Computed values

* NaNi2Bi2 (No. 164), without spin polarization: r²SCAN ΔHf 0.12 eV per atom
* Ba in a 30 nm thick Ga24In12N36 layer: HSE06 multiphonon and radiative capture in SRH statistics log₁₀ τ_SRH -8.38 s
* FeTiS2 (No. 11): GGA-PBE ΔHf -0.91 eV per atom
* orthorhombic copper(II) selenide: r2SCAN+rVV10 crystallographic density Dx 6.12 g/cm3, cohesive energy 3.59 eV per atom, density of states at the Fermi energy 0.30 per eV per atom [measured: CuSe (P63/mmc): cohesive energy 603 kJ/mol (heats of formation); CuSe (klockmannite (α), P63/mmc): density 5.99 g/cm³]
* BaYAuTe3 (No. 63): r²SCAN ΔHf -1.46 eV per atom
* CaHfO3 (calcium hafnate) (No. 63): r2SCAN+rVV10 crystallographic density Dx 7.19 g/cm3, formation energy with respect to competing phases 61 meV per atom, cohesive energy 7.14 eV per atom
* Rb4Cu2Sb3Te8 (No. 164): r²SCAN ΔHf -0.55 eV per atom
* CsSnClI2 (Pmmm), +1% biaxial strain in the (001) plane, other dimensions held: SevenNet-0 (machine-learned potential) strain energy 0.888 meV per atom, mean in-plane stress (negative in compression) 0.312 GPa
* 2H-niobium diselenide: optB86b-vdW atomic volume 21.5 A^3/atom [measured: volume 21.44 Å³/atom (diffraction)]
* RbAuI2 (No. 140): HSE calculated bandgap energy 4.08 eV
* Ti2ZnN (No. 194): GGA-PBEsol phonon-limited temperature coefficient of resistivity α (300 K) 0.39 % per K
* Pd2Cu3Zn4In (No. 65): r²SCAN ΔHf -0.25 eV per atom
* Ba3WO3N2 (No. 9): r2SCAN+rVV10 atomic volume 18.2 A^3/atom
* NiGeS (No. 9): r²SCAN static relative permittivity 24.1
* AsClF6 (No. 1): r2SCAN+D4 ΔHf -1.77 eV per atom
* LiYPd (No. 189): r²SCAN net spin moment 0.00 μB per atom
* Na2MnSnP (No. 129): r²SCAN net spin moment 0.00 μB per atom
* LiAgAl2 (No. 225): r²SCAN atomic volume 15.5 A^3/atom
* CaGdAlO4 (CALGO) (No. 107): r²SCAN shear modulus G 111 GPa, tensile modulus 276 GPa
* CdI2 (R-3m): PBE+D3(BJ) (remark: without LO-TO splitting) maximum zone-center phonon frequency (no LO-TO splitting) 133 cm^-1
* CaHo3Ni4B16 (No. 107): r²SCAN crystallographic density Dx 6.56 g/cm3, formation energy with respect to competing phases -6 meV per atom, density of states at the Fermi energy 0.18 per eV per atom
* double perovskite Ca2LuSbO6: r²SCAN ΔHf -2.95 eV per atom
* V8Ir (No. 148), without spin polarization: r²SCAN bulk modulus 220 GPa
* Tl2PtTiS4 (No. 140): PBE, averaged at 300 K average effective mass of holes 0.731 mₑ